GdN (Fm-3m) by PBE -> length of lattice vector a 4.984 Å; vs lab value: a = 4.974 Å
Ga2TeS2 (Cc) by r2SCAN+rVV10 -> bulk modulus under hydrostatic loading 31.2 GPa
AlBN2 (P-4m2) by PBEsol -> lowest optical phonon frequency at Γ (imaginary shown as negative) 423.5 cm-1, orientation-averaged phonon thermal conductivity at 300 K 119.5 W/m-K, phonon thermal conductivity κ_ph in the plane normal to c at 300 K 126.5 W/m-K, orientation-averaged phonon thermal conductivity at 300 K for isotopically pure material 122.5 W/m-K
Al6 Mn6 Sc1 (Imm2) by r2SCAN -> elastic tensor component C44 78.3 GPa, elastic tensor component C55 70.2 GPa, elastic tensor component C66 69.8 GPa
Mg2SiO4 (I-42d) by r2SCAN -> electron polaron coupling constant α 2.73, electron polaron binding energy 172 meV, e⁻ polaron eff. mass 0.72 m_0, α_h 10.8, mean energy of the longitudinal polar phonons 61 meV
dysprosium cobaltite (Pnma) by r2SCAN+U -> electron mass parallel to the c-axis 0.94 m_0, m_e* along a 0.95 m_0, b-axis electron effective mass 9.8 m_0
LaWBO6 (P21) by r2SCAN -> theoretical E_gap 4.4 eV
Br6 Cl2 Ga2 Pd1 (C2/m) by r2SCAN+rVV10 shifted to the HSE06 gap -> photon energy hν at the 1 per micron onset of direct absorption 2.90 eV, theoretical offset of the absorption onset above the band gap 0.10 eV, photon energy hν at the 10 per micron onset of direct absorption 3.48 eV, direct absorption coefficient at 589 nm 0.00 per μm, theoretical maximum power conversion efficiency of a 0.5 μm thick solar cell from direct absorption 5.2 %
beta-NaFeO2-type zinc germanium nitride, W on the Ge site (W_Ge), sublattice concentration 1/8 by r2SCAN -> length of lattice vector a 5.503 Å, lattice parameter b 6.446 Å, cell length c 5.215 Å, mean dopant–neighbour distance over the 4 closest atoms 1.975 Å, change in average atomic volume 1.908 %
Pd1 Rb1 S4 U2 (Cmcm) by HSE06 -> theoretical single-spin-channel band gap 1.22 eV
Hg5 Te8 Tl2 (I-4m2) by r2SCAN+rVV10 -> mass per unit volume 7.64 g cm⁻³, energy relative to competing phases 32 meV per atom, cohesive energy 2.05 eV atom⁻¹, D(E_F) 0.01 per eV per atom
Ge1 Hg2 O4 (Fddd), vacancy on the Ge sublattice (V_Ge) by r2SCAN+rVV10 with HSE06 band edges (remark: further charges may be stable) -> charge-state transition level (-/2-) referenced to the VBM 2.13 eV, charge-state transition level (-/2-) under the CBM 0.15 eV
Ni1 P2 Sr2 (C2/m) by r2SCAN -> electronic DOS at the Fermi energy 0.41 per eV per atom
barium hydroxybromide (P63mc) by r2SCAN -> electron effective mass 0.39 m_0
glassy Se-Te-Ge (31 at.% Te and 26 at.% Ge, balance Se) by r2SCAN+rVV10 (remark: a learned potential made the glass; this method failed its lab check; its conductivities tend to be low) -> Allen–Feldman κ at 600 K 0.129 W/m-K
Br8 Cs1 Mn2 Sr1 (P-3) by r2SCAN+U+rVV10 -> partial DOS of Sr 4d states at E_F per eV and Sr atom 0.070, partial DOS of Mn 3d states at E_F per eV and Mn atom 0.72, partial DOS of Br 4p states at E_F per eV and Br atom 0.98
Ca1 Cu1 F1 S1 (P4/nmm), temperature: 300, bands: hse06, carriers: electrons, doping: 19 by r2SCAN's bands fitted to HSE06's (without spin-orbit coupling) -> HSE06 bandgap used in the calculation 2.91 eV
Co1 H8 Li5 (Cmmm) by r2SCAN -> electron effective mass 1.00 m_0
Cl6 Cs1 Dy1 Mg1 (P312) by r2SCAN+rVV10 -> d_NN(Mg–Cl) 2.51 Å, d_NN(Dy–Cl) 2.63 Å, d_NN(Cs–Cl) 3.43 Å
S3 Se5 W4 (Pm), +1.6% equibiaxial strain in (001), other strain components zero by HSE06@PBE -> theoretical E_gap 1.2 eV
Cd5 Pb1 Se6 (R3) by r2SCAN -> lowest optical phonon frequency at Γ (imaginary shown as negative) 29.80 cm-1
N1 Sn1 Sr2 Zn1 (P21/m) by r2SCAN+rVV10 (remark: metallic, and in good metals electrons carry most of the heat) -> B/G ratio 1.79, P-wave velocity V_P 4.12 km/s, shear-wave speed c_s 2.33 km/s, mean sound velocity v_m 2.59 km/s, Debye temperature θ_D 263 K, theoretical minimum κ_L 0.57 W/m-K
As1 Sb1 Te2 Y4 (P2/m) by r2SCAN+rVV10 -> ⟨V_Bader⟩(Y) 16.7 Å³, ⟨V_Bader⟩(Sb) 40.3 Å³, ⟨V_Bader⟩(As) 35.1 Å³, ⟨V_Bader⟩(Te) 41.0 Å³
SrCrF5 (C2/c) by r2SCAN+U shifted to the HSE06 gap -> n(0) 1.45, clamped-ion dielectric permittivity ε(∞) 2.12, n at 589 nm 1.46, zero-frequency electronic birefringence Δn(0) 0.034, birefringence at 589 nm 0.036, V-number 74
C8H20N2O4 (P-1) by r2SCAN+rVV10 -> enthalpy of formation -0.5 eV atom⁻¹
orthorhombic tin monoselenide (Pnma) by an optimally tuned hybrid (PBE-based, with a spin-orbit correction) -> excess of the minimum direct energy gap over E_g as predicted by the optimally tuned hybrid 0.16 eV
Li3Tl3CdBr8 (R-3m) by r2SCAN + spin-orbit coupling -> spin splitting ΔE_VB 0.00 meV, VB spin-splitting coefficient α 0.00 eV Å, spin splitting Δ_CB 0.00 meV, conduction-band spin-splitting coefficient α 0.00 eV Å
Ag1 Sc1 Si1 (P21/m) by r2SCAN -> enthalpy of formation -0.6 eV atom⁻¹
Ba1 I8 Sn3 (R-3m) by r2SCAN+rVV10 -> barycentre of the filled part of the I 5p band referenced to the valence band edge E_v -1.93 eV
O12 P4 Rb1 Sm1 (C2/c), absolute temperature 300 K by r2SCAN -> κ_ph ∥ a 1.5 W/m-K, lattice thermal conductivity along the b axis 1.4 W/m-K, lattice part of the thermal conductivity along c 1.2 W/m-K
As2 In1 O8 Sc1 (I-4m2) by r2SCAN -> bulk modulus 157 GPa
P1 Pd1 Pt2 (Cmcm) by r2SCAN -> plasma frequency 4.77 eV, RMS Fermi velocity 6.55 ×10⁵ m/s, ρ·λ 14.9 ×10⁻¹⁶ Ω m², smallest principal plasma frequency 3.94 eV, max. plasma freq. 5.42 eV, electrical resistivity times electron mean free path (ρ·λ) for transport along the best axis 12.5 ×10⁻¹⁶ Ω m²